Calculated properties

According to r2SCAN, Be2 Cd1 O3 in Pca2_1 has a calculated least direct gap of 1.57 eV. According to HSE06, Cu2 Se1 in P4_32_12 has a calculated least direct gap of 1.52 eV and a calculated band gap with spin-orbit coupling of 1.25 eV. Experiment gives Cu2 Se1 (fluorite, Fm-3m) a band gap of 1.2 eV (300 K, direct, uncertain). Experiment gives Cu2 Se1 (α, Fm-3m) a band gap of 1.25 eV. According to HSE06, La1 Sb1 Te1 in Pnma has a calculated least direct gap of 0.82 eV, a calculated band gap with spin-orbit coupling of 0.38 eV and a calculated least direct gap with spin-orbit coupling of 0.78 eV. According to HSE06, Ag3RuF7 in Cm has a calculated least direct gap of 2.59 eV and a calculated band gap with spin-orbit coupling of 2.58 eV. According to HSE06, Fe2 Se3 in Cmc2_1 has a calculated least direct gap of 1.52 eV. At the HSE06 level, Na2AgUSe4 in P2/m shows a calculated least direct gap of 0.49 eV. At the HSE06 level, C6H4BrCu2N5 in Cc shows a calculated least direct gap of 2.55 eV and a calculated band gap with spin-orbit coupling of 2.39 eV. According to r2SCAN+D3, Cu1 Rb1 Se3 Zr1 in Cmcm has a calculated least direct gap of 0.49 eV. In experiments on Cu1 Rb1 Se3 Zr1 (Cmcm), the band gap is 0.95 eV (diffuse reflectance). At the r2SCAN+U level, Ce2 I1 La1 O4 in P4/mmm shows a calculated least direct gap of 0.58 eV and a calculated band gap with spin-orbit coupling of 0.53 eV. At the HSE06 level, Br2 O3 Sb2 Zn1 in P-1 shows a calculated least direct gap of 3.81 eV, a calculated band gap with spin-orbit coupling of 3.64 eV and a calculated least direct gap with spin-orbit coupling of 3.74 eV. According to HSE06, Ag1 Ba2 H6 Na1 in Fm-3m has a calculated least direct gap of 1.84 eV and a calculated band gap with spin-orbit coupling of 1.84 eV. At the HSE06 level, Cs2 Hf1 O12 W3 in C2 shows a calculated least direct gap of 4.43 eV, a calculated band gap with spin-orbit coupling of 4.35 eV and a calculated least direct gap with spin-orbit coupling of 4.40 eV. As measured, CsHf0.5W1.5O6 (alloy, Fd-3m) has a band gap of 3.5 eV (diffuse reflectance). According to HSE06, C4H7InO5 in Cmcm has a calculated least direct gap of 6.43 eV and a calculated band gap with spin-orbit coupling of 6.27 eV. At the HSE06 level, Hf2 S6 Ti1 in C2/m shows a calculated least direct gap of 1.34 eV, a calculated band gap with spin-orbit coupling of 1.28 eV and a calculated least direct gap with spin-orbit coupling of 1.31 eV. At the HSE06 level, Ba1 Se4 Sn1 Sr2 in Imma shows a calculated least direct gap of 2.46 eV, a calculated band gap with spin-orbit coupling of 2.41 eV and a calculated least direct gap with spin-orbit coupling of 2.41 eV. According to HSE06, Mg3 S4 V1 in R-3m has a calculated least direct gap of 2.78 eV.